DFT results

Pd5Cu4In (space group Cmmm, No. 65) by r2SCAN => volume 14.0 Å³ per atom
B2NP (space group P-4m2, No. 115), (001) in-plane biaxial strain of -1.5% by GFN1-xTB (tight binding) => volume 8.6 Å³ per atom
Pt2CoGa (space group P4/mmm, No. 123) by r2SCAN => volume 14.0 Å³ per atom
BaAs2P (space group C2/m, No. 12) by r2SCAN+rVV10 => volume 26.7 Å³ per atom
rock salt hafnium carbide (space group Fm-3m, No. 225), (110) in-plane biaxial strain of -0.5% by r2SCAN => volume 12.4 Å³ per atom
PdPb2 (space group I4/mcm, No. 140) by r2SCAN => volume 23.6 Å³ per atom [experiment: volume 22.95 Å³/atom (diffraction)]
Al4BAs5 (space group I-4, No. 82) by HSEsol => volume 20.4 Å³ per atom
LuZnSi (space group P-6m2, No. 187) by r2SCAN+rVV10 => volume 18.2 Å³ per atom
MnSeS (space group Pmn21, No. 31) by r2SCAN => volume 20.5 Å³ per atom
Li3Au (space group Fm-3m, No. 225), -1.5% uniaxial strain parallel to [001] by PBE => volume 15.4 Å³ per atom [experiment: unstrained Li3Au (Fm-3m): volume 15.64 Å³/atom (diffraction)]
ordered Si0.5Ge0.25Sn0.25 (space group Pmm2, No. 25), (001) in-plane biaxial strain of +0.75% by PBEsol => volume 24.1 Å³ per atom
CaPa2N4 (space group Cmcm, No. 63) by r2SCAN => volume 15.6 Å³ per atom